First-principles data

SmZrF7 (samarium zirconium fluoride) (space group P21, no. 4)
functional: DFT-HSE06
electronic permittivity: 2.14
refractive index: 1.46
birefringence: 0.010
reflectance below the gap: 0.035
electronic polarisability: 9.57 Å³ per formula unit

K2Ni(CO3)2·4H2O (space group P21/c, no. 14)
functional: r2SCAN+U+rVV10 and HSE06
electronic permittivity: 2.36
ionic permittivity: 3.11
refractive index: 1.54
birefringence: 0.074
reflectance below the gap: 0.045
electronic polarisability: 16.7 Å³ per formula unit

Lu2Ge2O7 (space group C2/m)
functional: DFT-r2SCAN
electronic permittivity: 3.33
ionic permittivity: 10.3
refractive index: 1.82
birefringence: 0.042
reflectance below the gap: 0.085
electronic polarisability: 15.6 Å³ per formula unit

MgMn2Se3 (magnesium manganese selenide) (space group Immm, no. 71)
functional: DFT-HSE06
electronic permittivity: 7.29
refractive index: 2.70
birefringence: 0.020
reflectance below the gap: 0.211
electronic polarisability: 19.6 Å³ per formula unit

RbUO3Cl (space group P21/m, no. 11)
functional: DFT-r2SCAN
electronic permittivity: 3.32
ionic permittivity: 6.75
refractive index: 1.82
birefringence: 0.349
reflectance below the gap: 0.085
electronic polarisability: 13.3 Å³ per formula unit

CdP2 (cadmium phosphide) (space group I4122, no. 98)
functional: DFT-HSE06
electronic permittivity: 9.25
refractive index: 3.04
birefringence: 0.309
reflectance below the gap: 0.255
electronic polarisability: 11.8 Å³ per formula unit
measured: CdP2 (P43212): refractive index 3.281 (single crystal, at 632.8 nm, along c, 293 K); CdP2 (tetragonal): electronic permittivity 8.1 (single crystal, in the basal plane, 300 K, infrared reflectivity oscillator fit)

HgP2 (space group P-3m1)
functional: r2SCAN and r2SCAN+rVV10
electronic permittivity: 18.6
ionic permittivity: 0.45
refractive index: 4.31
birefringence: 1.067
reflectance below the gap: 0.389
electronic polarisability: 14.0 Å³ per formula unit

chalcopyrite-type CuPN2
functional: DFT-HSE06
electronic permittivity: 5.44
refractive index: 2.33
birefringence: 0.017
reflectance below the gap: 0.160
electronic polarisability: 5.45 Å³ per formula unit

K4ZnAs2 (potassium zinc arsenide) (space group R-3m, no. 166)
functional: DFT-HSE06
electronic permittivity: 4.43
refractive index: 2.10
birefringence: 0.296
reflectance below the gap: 0.126
electronic polarisability: 31.8 Å³ per formula unit

trigonal Cs3Sb2Cl9 (space group P-3m1, no. 164)
functional: r2SCAN and r2SCAN+rVV10
electronic permittivity: 3.58
ionic permittivity: 7.16
refractive index: 1.89
birefringence: 0.014
reflectance below the gap: 0.095
electronic polarisability: 49.6 Å³ per formula unit

BaBiGaO4 (barium bismuth gallium oxide) (space group P21/m, no. 11)
functional: DFT-r2SCAN
electronic permittivity: 3.68
ionic permittivity: 10.6
refractive index: 1.92
birefringence: 0.019
reflectance below the gap: 0.099
electronic polarisability: 14.3 Å³ per formula unit

Cu2MoO5 (copper molybdenum oxide) (space group C2/m, no. 12)
functional: r2SCAN and HSE06
electronic permittivity: 4.05
ionic permittivity: 4.60
refractive index: 2.01
birefringence: 0.168
reflectance below the gap: 0.113
electronic polarisability: 12.8 Å³ per formula unit

LiGaS2 (space group Pna21)
functional: DFT-r2SCAN
electronic permittivity: 4.54
ionic permittivity: 2.74
refractive index: 2.13
birefringence: 0.041
reflectance below the gap: 0.131
electronic polarisability: 10.4 Å³ per formula unit

C20H18F4N2NiO6 (space group P-1, no. 2)
functional: DFT-HSE06
electronic permittivity: 2.53
refractive index: 1.59
birefringence: 0.220
reflectance below the gap: 0.052
electronic polarisability: 40.4 Å³ per formula unit

MnCrSb2O8 (space group Cmmm, no. 65)
functional: r2SCAN+U and HSE06
electronic permittivity: 4.42
ionic permittivity: 6.22
refractive index: 2.10
birefringence: 0.257
reflectance below the gap: 0.126
electronic polarisability: 16.8 Å³ per formula unit

RhSbS (space group P213)
functional: DFT-r2SCAN
electronic permittivity: 17.6
ionic permittivity: 4.97
refractive index: 4.20
birefringence: 0.000
reflectance below the gap: 0.379
electronic polarisability: 11.3 Å³ per formula unit